compound, space group, case, method, remark, result, measured
Cl₄OW, "I4, No. 79", -, PBE0, -, ΔEf -1.2 eV atom⁻¹, formation enthalpy = -161.7 kcal/mol
ErPtAl, Pnma, -, DFT-r2SCAN, -, interband contribution to ε2 at 0.5 eV 39; interband contribution to ε2 at 0.75 eV 43; interband contribution to ε2 at 1 eV 42; interband contribution to ε2 at 1.25 eV 35; interband contribution to ε2 at 1.5 eV 24; interband contribution to ε2 at 2 eV 15, -
AsPSiZn, "Cc, No. 9", -, DFT-r2SCAN, -, ΔEf -0.3 eV atom⁻¹, -
AlBr₄Hg₂Tl, "P1, No. 1", -, r²SCAN+rVV10, -, ΔEf -0.8 eV atom⁻¹, -
"amorphous Ti–La–Al–O (18.8 at.% Ti, 13 at.% La, 4.3 at.% Al and 63.8 at.% O)", -, -, r²SCAN+rVV10, a learned potential made the glass, "vibrational specific heat (harmonic, T = 500 K) 0.577 J g⁻¹ K⁻¹; vibrational specific heat (harmonic, T = 600 K) 0.597 J g⁻¹ K⁻¹", -
chalcopyrite CuSe₂Tl, -, -, HSE06+D3, -, calculated E_gap 0.0 eV, -
RuTcY, "Imma, No. 74", (110) facet, DFT-r2SCAN, -, electron work function 3.6 eV, -
titanium diselenide (0001) [P3̄m1] on top of silver chloride (110) [Fm3̄m], -, -, r²SCAN+rVV10, this method failed a lab check: work of separation, work of separation W_sep 0.386 J/m², -
AlHf₄N₂, "Cmcm, No. 63", -, DFT-r2SCAN, -, ratio of absorption cross-section to particle volume for a small sphere suspended in water at wavelengths of 400 to 700 nm 15 μm²/μm³; ratio of absorption cross-section to particle volume for a small sphere suspended in water at wavelengths of 700 to 1350 nm 5.7 μm²/μm³, -
BaTiO3, C2221, "O vacancy, site 4b at 0 0.52 0.25, in the growth that favours it most", r²SCAN with HSE06 band edges, further charges may be stable, defect formation energy at the valence band maximum (q = +2) -6.94 eV; defect formation energy at the valence band maximum (q = +1) -3.35 eV; defect formation energy at the valence band maximum (q = 0) 0.26 eV, -
K₄(C₄H₄O₆)₂·H₂O, "C2, No. 5", -, r²SCAN+rVV10, -, G-modulus 10 GPa; Young's modulus 27 GPa, -
AuEuIn₂, "Cmcm, No. 63", "(001) facet, terminated by In over EuAu", DFT-r2SCAN, -, electron work function 3.9 eV, -
Mg2C3, Pnnm, -, DFT-HSE06, -, calculated E_gap 2.4 eV, -
NiSn₃Sr, "I4mm, No. 107", isolated Al solute atom, DFT-r2SCAN, it replaces Sn, ΔH_sol at saturation 1.00 eV; volume change ΔV -9.1 Å³ per solute atom, -
ordered Ba₂Sb₀.₅P₀.₅, "Cmcm, No. 63", -, PET-MAD-S 1.6 (machine-learned potential), -, elastic-constant Debye temperature TD 179.3 K, -
Ag₂O₁₂SrV₄, "P4/nbm, No. 125", -, DFT-r2SCAN, -, per-axis rms displacement of Ag atoms from equilibrium at 298 K 0.127 angstrom; per-axis rms displacement of Sr atoms from equilibrium at 298 K 0.094 angstrom; per-axis rms displacement of V atoms from equilibrium at 298 K 0.092 angstrom; per-axis rms displacement of O atoms from equilibrium at 298 K 0.118 angstrom, -
Ag₂HgSe₄Si, "I4̄2m, No. 121", -, HSE06 + spin-orbit coupling, -, undoped Seebeck coefficient at 600 K -557 uV/K; undoped Seebeck coefficient at 900 K -370 uV/K, -
L12 MnPt₃, "Pm3̄m, No. 221", -, revTPSS, -, average volume per atom 15 A^3/atom, volume = 14.83 Å³/atom (diffraction)
AuSZr₃, "Cmcm, No. 63", -, DFT-r2SCAN, -, K0 134 GPa, -
Y3SiC, Pm-3m, on the lattice of Sc3SiC, SevenNet-l3i5 (machine-learned potential), -, lowest Γ-point phonon frequency excluding acoustic modes (imaginary reported as negative) 98.91 cm^-1, -
Hf₂Ni₂Sb, "P4/mbm, No. 127", -, DFT-r2SCAN, -, dNN(Ni–Ni) 2.41 angstrom; nearest-neighbour Ni–Sb distance 2.66 angstrom; nearest-neighbour Hf–Ni distance 2.71 angstrom, -
YOF, Pnma, electrons, HSE06 + spin-orbit coupling, -, Seebeck coefficient S at T = 300 K and doping concentration 1e+18 cm⁻³ -756 uV/K; Seebeck coefficient S at T = 300 K and doping concentration 1e+19 cm⁻³ -558 uV/K; Seebeck coefficient S at T = 300 K and doping concentration 1e+20 cm⁻³ -361 uV/K; Seebeck coefficient S at T = 300 K and doping concentration 1e+21 cm⁻³ -176 uV/K, -
Nb₃.₇₅Ta₁.₂₅Si₃, "I4/mcm, No. 140", substitutionally disordered alloy, DFT-r2SCAN, -, ΔH_mix -1.2 meV/atom; interaction parameter Ω -0.010 eV per shared site; ρ_calc 8.54 g/cc; volume expansion relative to Vegard's rule 0.0 %, -
Fe₃MoSi₂, "P4/mmm, No. 123", -, MS-B86bl, -, calculated E_gap 0.0 eV, -